Simulation summary

crystal; space group; system; theory; remark; result; experiment
orthorhombic Ca3AgZn; Pmc2_1; -; r2SCAN, with independent particles; -; "film's extinction coefficient k at 365 nm 1.66; film's refractive index n at 365 nm 0.63"; -
monoclinic Tm2Fe2Si2C; C2/m; -; r2SCAN meta-GGA; -; "field gradient Vzz (Fe) -2.75 ×10²¹ V/m²; field gradient's asymmetry (Fe) 0.64; field gradient Vzz (Si) 3.60 ×10²¹ V/m²; field gradient's asymmetry (Si) 0.77; field gradient Vzz (C) -2.94 ×10²¹ V/m²; field gradient's asymmetry (C) 0.46"; -
tetragonal SmAlGe; I4_1md; -; r2SCAN meta-GGA; -; "elastic constant (C11) 137 GPa; elastic constant (C12) 49.3 GPa; elastic constant (C13) 54.1 GPa; elastic constant (C33) 188 GPa; elastic constant (C44) 61.7 GPa; elastic constant (C66) 71.5 GPa"; -
tetragonal CaFeGe; P4/nmm; double counting: fixed, bands: r2scan, kelvin: 600; r2SCAN+DMFT at 600 K with a fixed double counting; -; magnetic ions' share of the states at the poorer edge of the gap by DMFT, taken as 0 if there is no gap or a wide band sets it 0.00 %; -
monoclinic Na3CePa2Te6; C2/m; -; r2SCAN+rVV10; -; calculated band gap 0.0 eV; -
AlB2P2As; Imm2; +1% biaxial strain in the (100) plane; GGA-PBEsol; -; volume 15 Å³/atom; -
monoclinic CH3Cl3Te; P2_1/c; -; r2SCAN+rVV10; -; elastic constant (C46) -1.8 GPa; -
CuCr(PO4)2; P21/m; -; r2SCAN+U; -; "electrons per atom (filled shells, Cu 3d) 9.1; band centre from the valence band top (filled shells, Cu 3d) -3.35 eV; electrons per atom (filled shells, Cr 3d) 3.9; band centre from the valence band top (filled shells, Cr 3d) -3.27 eV; electrons per atom (filled shells, P 3p) 1.0; band centre from the valence band top (filled shells, P 3p) -5.64 eV"; -
C-type scandium(III) oxide; -; Zr on the Sc site paired with the Sc vacancy; r2SCAN meta-GGA; the host may rearrange around Zr_Sc–v_Sc(+1); transition level above valence band (+1/-2) 0.76 eV; -
orthorhombic CdSiAsP; I2_12_12_1; -; r2SCAN meta-GGA; -; distance to the next valence band 0.17 eV; -
ZrNb2N3; R32; -; MACE-MPA-0 (machine-learned potential); -; energy of formation -1.3 eV/atom; -
tetragonal Pd2CrSe4; P4_122; -; r2SCAN meta-GGA; metallic, and in good metals electrons carry most of the heat; "bulk over shear modulus 4.29; longitudinal sound speed 4.19 km/s; transverse sound speed 1.76 km/s; mean sound speed 2.00 km/s; Debye temperature 216 K; minimum lattice thermal conductivity 0.57 W/(m K)"; -
BiGaO2S; P4mm; -; DFT-LDA; -; elastic Debye temperature 336.6 K; -
cubic Sr4CrNb3O12; Im-3m; -; r2SCAN+U; -; net moment 0.1 μB/atom; -
AgTaF6(102) [P4_2/mcm] covered by Pt(111) [Fm-3m]; -; -; r2SCAN+rVV10 with HSE06 band edges; this method failed a lab check: a barrier's change between two metals on one substrate; "electron barrier 3.90 eV; hole barrier 1.30 eV"; -
rhombohedral Rb3PO3S; R3c; -; r2SCAN meta-GGA; -; "field gradient Vzz (O) 8.15 ×10²¹ V/m²; field gradient's asymmetry (O) 0.05; quadrupole coupling size (O) 5.04 MHz; highest NQR line (O) 1.51 MHz; field gradient Vzz (S) 14.8 ×10²¹ V/m²; field gradient's asymmetry (S) 0.00"; -
Mg3Y6Al2In; Immm; -; GGA-PBEsol; -; volume 25 Å³/atom; -
rhombohedral Ca3IrO6; R-3; -; HSE06 hybrid DFT; -; "electronic permittivity 4.31; refractive index 2.08; birefringence 0.076; reflectance below the gap 0.122; electronic polarisability 17.3 Å³ per formula unit"; -
tetragonal NaAlSe2; I4/mcm; -; the RPA on formation and cohesion (on r2SCAN's orbitals); -; "cohesive energy by the RPA 3.51 eV per atom; formation energy by the RPA -1.27 eV per atom"; -
Ti3BO; Cmcm; -; r2SCAN meta-GGA; -; "shear modulus 114 GPa; Young's modulus 287 GPa"; -
triclinic C14H14Cl2CdN2O; P-1; -; r2SCAN+D3(BJ); doubtful; mean electron mass 3.48 m_e; -
monoclinic CuFe2F8·2H2O; C2/c; -; r2SCAN+U; -; volume 11 Å³/atom; volume 10.84 Å³/atom (diffraction)
trigonal TlGeAsO6; P312; -; r2SCAN+rVV10; -; energy of formation -1.4 eV/atom; -
rhombohedral antimony(III) iodide; R-3; Zr on the Sb site, in equilibrium with the host's decomposition products; r2SCAN+rVV10 with HSE06 band edges; -; "formation energy with Fermi level at valence band top (charge +1) -1.04 eV; formation energy with Fermi level at valence band top (charge 0) 0.73 eV; formation energy with Fermi level at valence band top (charge -1) 2.56 eV; formation energy with Fermi level at valence band top (charge -2) 4.57 eV; formation energy with Fermi level at valence band top (charge -3) 6.94 eV"; -